Q: What does DFT (r2SCAN) give for L12 Mg3In [Pm-3m]?
A: The minimum Mg–In interatomic distance is 3.16 Å and the smallest magnesium–magnesium separation d_min is 3.16 Å.

Task: estimate the DFT-PBEsol result for tetragonal In3GaBi4 [#121] (remark: doubtful: two programs disagree under PBEsol; metallic, and in good metals electrons carry most of the heat; the lattice part leaves out scattering by electrons, so may be too high).
Answer: average lattice thermal conductivity at 300 K 3.899 W/(m K), basal-plane (⊥ c) lattice thermal conductivity at T = 300 K 4.145 W/(m K), lattice contribution to the c-axis thermal conductivity at 300 K 3.406 W/(m K) and mean κ_lat of the monoisotopic crystal at T = 300 K 3.901 W/(m K)

Q: What does r2SCANh+SOC give for orthorhombic Cu3AsS4 [#31] (remark: doubtful)?
A: The computed largest energy gap near the Fermi level is 0.970 eV.
In the lab, it shows a band gap of 1.24 eV.

Task: estimate the DFT (r2SCAN) result for monoclinic strontium metaborate (SrB2O4) [#14] (temp. 600 K).
Answer: κL 4.4 W/(m K), isotopically pure lattice thermal conductivity 4.4 W/(m K), lattice contribution to the thermal conductivity with 100 nm grains 3.7 W/(m K), lattice thermal diffusivity 1.3 mm²/s, volumetric heat capacity at constant volume 3.40 MJ/(m³ K) and heat-capacity-weighted anharmonic phonon linewidth as a percentage of frequency 2.3

Task: estimate the r2SCAN+rVV10 result for Pm-3m Ti3AlC(110) on Pnma Ni2Si(001).
Answer: work of separation W_sep 5.08 J m⁻², closest atomic contact across the interface 2.39 Å and work function of Ti3AlC minus that of Ni2Si -1.25 eV

Q: What does PET-OMAD-S (machine-learned potential) give for a neutral Ir-on-Nb antisite defect (12-fold site) in triclinic Nb4Ru5Ir [#2] (30 atoms per supercell, pure elements as reference)?
A: The E_f is 0.73 eV.

Q: What does r2SCAN+U give for hexagonal barium manganese trioxide (BaMnO3) [#187]?
A: The max. atomic-sphere spin moment ms is 2.57 μB, the average spin splitting in the highest 1 eV of occupied states is 0.006 eV, the average spin splitting within 1 eV above the conduction band minimum is 0.001 eV and the ΔE (lowest non-altermagnetic order minus lowest altermagnetic order) is 2.2 meV per magnetic atom.
In the lab, BaMnO3 (P63/mmc) shows an ordered moment of 1.31 μB (for Mn, 1.7 K, neutron powder diffraction).

Task: estimate the r2SCAN+rVV10 result for a tetragonal PbTiO3(210)/cubic ZnGa2O4(100) junction.
Answer: closest atomic contact across the interface 1.96 Å

Task: estimate the DFT (r2SCAN) result for orthorhombic Nb2VNi [#40].
Answer: K0 195 GPa

Task: estimate the hybrid DFT (HSE06) result for a complex of As substituting for N and Li substituting for Ga in gallium mononitride (GaN) (remark: As_N–Li_Ga can rearrange into a lower defect).
Answer: binding energy (As_{N}[+] + Li_{Ga}[0] → (As_{N}–Li_{Ga})[+], energy released on pairing) 2.91 eV, binding energy (As_{N}[0] + Li_{Ga}[0] → (As_{N}–Li_{Ga})[0], energy released on pairing) 2.20 eV, binding energy (As_{N}[0] + Li_{Ga}[-] → (As_{N}–Li_{Ga})[-], energy released on pairing) 1.46 eV and binding energy (As_{N}[0] + Li_{Ga}[2-] → (As_{N}–Li_{Ga})[2-], energy released on pairing) 0.49 eV

Q: What does DFT (r2SCAN) give for YFe2Ge2 [I4/mmm] (+2.25% biaxial strain in the (001) plane) (remark: doubtful: it relaxed to a cell whose proportions differ from the given one's by over 8%)?
A: The total magnetic moment per atom is 1.06 μB/atom.

Task: estimate the DFT (r2SCAN) result for Sc40O60 glass (at.%) (remark: a learned potential made the glass).
Answer: static dielectric constant εs 20.23 and high-frequency dielectric constant 4.37

Task: estimate the DFT (r2SCAN) result for monoclinic SrMo2O4(AsO4)2 [#14].
Answer: electron occupation of the 4d subshell per molybdenum atom 3.4, barycentre of the filled part of the Mo 4d band referenced to the valence band edge Ev -3.88 eV, electron occupation of the 4s subshell per arsenic atom 0.5, barycentre of the filled part of the As 4s band referenced to the valence band edge Ev -8.44 eV, electron occupation of the 4p subshell per arsenic atom 1.1 and barycentre of the filled part of the As 4p band referenced to the valence band edge Ev -4.65 eV

Task: estimate the hybrid DFT (HSE06) result for tetragonal AgGaSn2 [#123] (remark: doubtful).
Answer: mean Fermi velocity ⟨vF⟩ 10.01 10⁵ m/s

Q: What does r2SCAN+rVV10 give for triclinic C15H17IO3 [#2]?
A: The CB effective mass me* at 16° from the a* direction is 5.4 m_e, the electron effective mass me* (17° off the b-axis) is 16 m_e and the electron effective mass at 7° from the normal to the ab plane is 23 m_e.

Q: What does DFT (r2SCAN) give for Mg8PtZn2 [C2/m]?
A: The density of states at the Fermi level is 0.29 per eV per atom.